Calculated properties

HSE06 predicts that C₁₃H₁₃AgN₄O₄S (P1̄) has a calculated least direct gap of 3.89 eV and a calculated band gap with spin-orbit coupling of 3.85 eV.
HSE06 gives C₁₄H₁₂CuN₆NiO₂ (C2/c) a calculated least direct gap of 3.86 eV.
HSE06 gives zinc chloride (P4₂/mnm) a calculated least direct gap of 4.40 eV.
HSE06 predicts that Cl₆Cs₂RbTl₃ (C2/m) has a calculated least direct gap of 4.53 eV, a calculated band gap with spin-orbit coupling of 4.23 eV and a calculated least direct gap with spin-orbit coupling of 4.34 eV.
GW (G0W0@r2SCAN) gives BaCoO₆Te (C2) a calculated least direct gap of 2.01 eV, a calculated band gap with spin-orbit coupling of 2.00 eV, a quasiparticle weight at valence top of 0.68 and a quasiparticle weight at conduction bottom of 0.65.
HSE06+D3 gives Bi₂PoSe₂ (R3̄m) a calculated least direct gap of 0.67 eV, a density of 8.82 g/cm³ and an energy above competing phases of 82 meV/atom.
HSE06 predicts that C₇H₁₀N₂O₆ (C2/c) has a calculated least direct gap of 6.39 eV and a calculated band gap with spin-orbit coupling of 6.34 eV.
GW (G0W0@r2SCAN) gives Be₄CdTe₅ (I4̄m2) a calculated least direct gap of 2.92 eV, a quasiparticle weight at valence top of 0.80, a quasiparticle weight at conduction bottom of 0.81, a calculated band gap with spin-orbit coupling of 2.67 eV and a calculated least direct gap with spin-orbit coupling of 2.67 eV.
r2SCAN+U+rVV10 gives Cl₆CoHoTl (P312) (remark: 4f levels left out) a calculated least direct gap of 2.92 eV and a calculated band gap with spin-orbit coupling of 2.94 eV.
HSE06 predicts that Li2BiSbS4 (P2/m) has a calculated least direct gap of 1.68 eV.
HSE06 gives lithium bicarbonate (P1̄) a calculated least direct gap of 7.60 eV and a calculated band gap with spin-orbit coupling of 7.40 eV.
r2SCAN0 gives monazite-type strontium selenate a calculated least direct gap of 7.47 eV.
HSE06 predicts that AgCl₆KY (C2) has a calculated least direct gap of 1.73 eV.
r2SCAN+rVV10 gives KBaAsS4 (P21/m) a calculated least direct gap of 2.14 eV.
HSE06 predicts that GeO₈Si₃ (P3₂21) has a calculated least direct gap of 7.03 eV.
HSE06 predicts that AsBrO₈Pr₄ (P4₂/m) (remark: 4f levels left out) has a calculated least direct gap of 5.61 eV.
r2SCAN+rVV10 predicts that Sr2ZnBiSb (Cmc21) has a calculated least direct gap of 0.57 eV and a calculated band gap with spin-orbit coupling of 0.27 eV.
HSE06 gives beryllium telluride (P3̄m1) a calculated least direct gap of 3.35 eV, a calculated band gap with spin-orbit coupling of 2.24 eV and a calculated least direct gap with spin-orbit coupling of 3.02 eV. Experiment gives BeTe (F-43m) a smallest direct gap of 4.1 eV (298 K). Experiment gives BeTe (zinc blende, F-43m) a band gap of 2.8 eV (300 K, indirect, optical reflection).
B3LYP gives Co2SiO4 (Pnma) a calculated least direct gap of 4.05 eV.
r2SCAN+rVV10 gives CaS₄Sn₂ (Pnma) a calculated least direct gap of 1.68 eV and a calculated band gap with spin-orbit coupling of 1.45 eV.
HSE06+D3 predicts that fluorite ceria (nonmagnetic calculation) has a calculated least direct gap of 3.87 eV and a density of 7.44 g/cm³. When CeO2 (Fm-3m) is measured, the density is 7132 kg/m³ (296 K). When CeO2 (fluorite, Fm-3m) is measured, the smallest direct gap is 3.37 eV (powder, diffuse reflectance).
HSE06 predicts that tungsten diselenide (P6₃mc) has a calculated least direct gap of 1.98 eV, a calculated band gap with spin-orbit coupling of 1.46 eV and a calculated least direct gap with spin-orbit coupling of 1.65 eV. Measurements on WSe2 (2H) find a band gap of 1.2 eV (indirect, bulk, approximate). Measurements on WSe2 (P63/mmc) find a smallest direct gap of 1.69 eV (as the energy of the A exciton, extrapolated to 0 K, by reflectance contrast spectroscopy, on a flake 20 nm thick).
HSE06 gives HgMgTe₂ (I4̄2d) a calculated least direct gap of 1.63 eV and a calculated band gap with spin-orbit coupling of 1.35 eV.
HSE06 predicts that C6H6BrClKNO3S (P21/c) has a calculated least direct gap of 4.25 eV and a calculated band gap with spin-orbit coupling of 4.19 eV.